{"compound": "PtAu7In2 intermetallic", "space_group": "Cmmm, orthorhombic", "method": "r2SCAN", "calculated band gap [eV]": 0.00}
{"compound": "CuInO2 (copper indium oxide)", "space_group": "P3m1, trigonal", "system": "-0.75% (0001) biaxial strain", "method": "PBEsol+U", "calculated band gap [eV]": 0.00}
{"compound": "CuScTeSe", "space_group": "P2_1/m, monoclinic", "method": "HSE06", "calculated band gap [eV]": 0.87}
{"compound": "Na3PSe2S2", "space_group": "Fmm2, orthorhombic", "method": "r2SCAN+rVV10", "calculated band gap [eV]": 1.91}
{"compound": "TaWAl6", "space_group": "Cmmm", "method": "PBEsol", "calculated band gap [eV]": 0.00}
{"compound": "LaSb2CoO6", "space_group": "R3", "system": "at 7.5 GPa", "method": "PBEsol", "calculated band gap [eV]": 0.00}
{"compound": "InAlSbBi (11-20)", "space_group": "R3m, rhombohedral", "system": "slab thickness = 4.6 Å", "method": "PBE+D3(BJ)", "calculated band gap [eV]": 1.04}
{"compound": "CaSO4", "space_group": "Cmcm", "method": "HSE06", "calculated band gap [eV]": 7.55}
{"compound": "MnTaN", "space_group": "P4/nmm", "method": "r2SCAN", "calculated band gap [eV]": 0.00}
{"compound": "AgAl5 intermetallic", "space_group": "P2/m, monoclinic", "method": "PBEsol", "calculated band gap [eV]": 0.00}
{"compound": "ReSeS", "space_group": "P-3m1, trigonal", "method": "rev-vdW-DF2", "calculated band gap [eV]": 0.00, "experimental value": "ReSeS (alloy, P-1): optical gap 1.39 eV (exciton peak in optical absorption)"}
{"compound": "Cs3TlF4 (cesium thallium fluoride)", "space_group": "Pm-3m, cubic", "method": "r2SCAN+rVV10", "calculated band gap [eV]": 4.50}
{"compound": "HfO2 (hafnium oxide)", "space_group": "Pca2_1, orthorhombic", "method": "HSE06", "calculated band gap [eV]": 6.08, "experimental value": "HfO2 (P21/c): band gap 5.9 eV"}
{"compound": "MgBe2N2 (magnesium beryllium nitride)", "space_group": "P-3m1, trigonal", "system": "uniaxial strain ε = +1% along [0001]", "method": "PBEsol", "calculated band gap [eV]": 3.92}
{"compound": "CuGaSTe (11-20)", "space_group": "R3m, rhombohedral", "system": "slab thickness = 6.0 Å", "method": "HSE06", "calculated band gap [eV]": 1.09}
{"compound": "cubic CdS", "space_group": "F-43m, cubic", "system": "uniaxial ε_[111] = +3.6%, ε⊥ = 0", "method": "HSE06@PBE", "calculated band gap [eV]": 1.87, "experimental value": "unstrained CdS (cubic, F-43m): band gap 2.5 eV (298 K)"}